Simulation summary

1. 3R-MoSe2: r²SCAN+rVV10 average linear thermal expansion coefficient at 1000 K 8.5 ×10⁻⁶ K⁻¹, average linear thermal expansion coefficient at 1300 K 8.5 ×10⁻⁶ K⁻¹
2. rock-salt ScN (Fm-3m): r2SCAN average linear thermal expansion coefficient at 1000 K 9.8 ×10⁻⁶ K⁻¹, average linear thermal expansion coefficient at 1300 K 9.9 ×10⁻⁶ K⁻¹
3. ordered Hf0.5Zr0.5O2 (P-4m2): r2SCAN average linear thermal expansion coefficient at 100 K 6.2 ×10⁻⁶ K⁻¹, average linear thermal expansion coefficient at 200 K 9.4 ×10⁻⁶ K⁻¹, average linear thermal expansion coefficient at 300 K 10.8 ×10⁻⁶ K⁻¹, average linear thermal expansion coefficient at 400 K 11.5 ×10⁻⁶ K⁻¹, average linear thermal expansion coefficient at 500 K 11.9 ×10⁻⁶ K⁻¹, average linear thermal expansion coefficient at 700 K 12.2 ×10⁻⁶ K⁻¹
4. Ti2CN (P4/mmm): r2SCAN average linear thermal expansion coefficient at 100 K 2.1 ×10⁻⁶ K⁻¹, average linear thermal expansion coefficient at 200 K 5.1 ×10⁻⁶ K⁻¹, average linear thermal expansion coefficient at 300 K 6.8 ×10⁻⁶ K⁻¹, average linear thermal expansion coefficient at 400 K 7.7 ×10⁻⁶ K⁻¹, average linear thermal expansion coefficient at 500 K 8.2 ×10⁻⁶ K⁻¹, average linear thermal expansion coefficient at 700 K 8.7 ×10⁻⁶ K⁻¹; vs measured: TiC0.5N0.5 (alloy, Fm-3m): linear thermal expansion coefficient = 8.8 10⁻⁶/K (298 to 1273 K, high-temperature powder XRD)
5. BaSr2O3 (P-3m1): r2SCAN average linear thermal expansion coefficient at 100 K 8.3 ×10⁻⁶ K⁻¹, average linear thermal expansion coefficient at 200 K 12.2 ×10⁻⁶ K⁻¹, average linear thermal expansion coefficient at 300 K 13.4 ×10⁻⁶ K⁻¹, average linear thermal expansion coefficient at 400 K 13.9 ×10⁻⁶ K⁻¹, average linear thermal expansion coefficient at 500 K 14.1 ×10⁻⁶ K⁻¹, average linear thermal expansion coefficient at 700 K 14.3 ×10⁻⁶ K⁻¹
6. BaY2PdO5 (P4/mbm): r2SCAN average linear thermal expansion coefficient at 1000 K 13.5 ×10⁻⁶ K⁻¹
7. CaLu2O4 (Pnma): r2SCAN average linear thermal expansion coefficient at 100 K 6.1 ×10⁻⁶ K⁻¹, average linear thermal expansion coefficient at 200 K 9.7 ×10⁻⁶ K⁻¹, average linear thermal expansion coefficient at 300 K 11.3 ×10⁻⁶ K⁻¹, average linear thermal expansion coefficient at 400 K 12.0 ×10⁻⁶ K⁻¹, average linear thermal expansion coefficient at 500 K 12.3 ×10⁻⁶ K⁻¹, average linear thermal expansion coefficient at 700 K 12.7 ×10⁻⁶ K⁻¹
8. CaSc2O4 (Pnma): r2SCAN average linear thermal expansion coefficient at 1000 K 12.0 ×10⁻⁶ K⁻¹, average linear thermal expansion coefficient at 1300 K 12.1 ×10⁻⁶ K⁻¹